Simulation summary

| Formula | Symmetry | System | Functional | Calculated energy band gap [eV] | expt. |
|---|---|---|---|---|---|
| Cu2I4Zn | P-42m | - | hybrid DFT (HSE06) | 2.78 | Cu2I4Zn (I-42m): band gap = 3.1 eV (film, optical absorption) |
| AlCu2InO4 | P2/m | - | DFT (PBE) | 0.94 | - |
| GaAlAs2 | P-4m2 | on the lattice of GaAlP2 | GW (G₀W₀@PBE) | 1.75 | - |
| SbSr | P-62m | - | hybrid DFT (HSE06) | 0.00 | - |
| NaO6P2Rb | P1 | - | r2SCAN+rVV10 | 5.61 | - |
| LiORb | P4/nmm | - | HSE06+D3 | 4.49 | - |
| CaPb2PSb | P3m1 | on the lattice of CaCd2PSb | DFT (PBE) | 0.00 | - |
| ClCsF4 | Immm | - | hybrid DFT (HSE06) | 5.47 | - |